Computed values

Compound, Space group, System, Theory, Remark, Result, experiment
B2 TiRu, Pm-3m, -, DFT-PBE, -, atomic volume 14.6 Å^3/atom, volume 14.42 Å³/atom (diffraction)
C2MoNZr2, P3m1, -, DFT-r2SCAN, -, atomic volume 11.9 Å^3/atom, -
P2Pd2Sr, P4/mmm, -, DFT-PBEsol, -, electron-phonon resistivity at 300 K 27.0 uOhm cm, -
NbRu2Ti, -, "(110) film, ca. 9 Å thick, outermost ruthenium exchanged for iridium", DFT-r2SCAN, doubtful, electronic density of states near the Fermi level (within about 0.2 eV) 0.496 states/eV per atom, -
PdNiSi4, P4/mmm, on the lattice of CoNiSi4, DFT-PBEsol, -, electron-phonon resistivity at 300 K 19.9 uOhm cm, -
Ru2Co3Si5, P4/mmm, "neutral Si vacancy (site 1 of 3), 40-atom cell", DFT-PBEsol, -, average outward displacement of the defect's nearest neighbors 0.005 Å; max. displacement of host atoms 0.128 Å, -
L21 GaHfNi2, -, -, DFT-PBEsol, -, a-axis length 5.994 Å; theoretical density 11.28 g/cc; average distance from each atom to its closest neighbor 2.595 Å, a = 6.045 Å (diffraction)
MgO2Zn, P-4m2, +1.6% isotropic strain within the (100) plane, DFT-PBEsol, -, unit-cell parameter c 4.553 Å; theoretical density 4.200 g/cc; average distance from each atom to its closest neighbor 1.980 Å; shortest Zn–neighbor distance in the first coordination shell 1.988 Å; longest Zn bond length in the first coordination shell 1.993 Å; out-of-plane strain ε⊥ for the (100) orientation -1.423 %, -
AlCa3, Fm-3m, -, DFT-r2SCAN, -, formation enthalpy -0.05 eV atom⁻¹, -
fluorite-type niobium dihydride, Fm-3m, +1.2% [001] uniaxial strain, PET-OMat-S (machine-learned potential), without LO-TO splitting, maximum zone-center phonon frequency (no LO-TO splitting) 1286 cm⁻¹, -
Fe4Pt, R-3m, -, DFT-r2SCAN, -, theoretical density 10.91 g/cc; E_coh per atom 5.04 eV atom⁻¹; N(EF) 0.487 per eV per atom, -
Hf2N2TaW, P4mm, -, DFT-PBEsol, -, formation enthalpy -0.55 eV atom⁻¹, -
O8S3, Cm, -, r2SCAN+rVV10, -, atomic volume 15.0 Å^3/atom, -
LuRuIr2B4, P21/m, -, DFT-PBEsol, -, total magnetic moment per atom 0.00 μ_B/atom, -
Mn2Co2C, P4/mmm, -, DFT-PBE, -, theoretical electronic band gap 0.00 eV, -
Tl2SnO3, Pnma, -, r2SCAN+rVV10, -, pressure derivative of the average refractive index (dn/dP) 29.23 10⁻³ per GPa; max. stress optical coefficient (SOC) 36.88 per TPa; maximum acousto-optic figure of merit M2 for longitudinal waves 122.14 10⁻¹⁵ s³/kg; maximum Brillouin figure of merit n⁷p²/(ρv) 2194 10⁻⁹ m² s/kg, -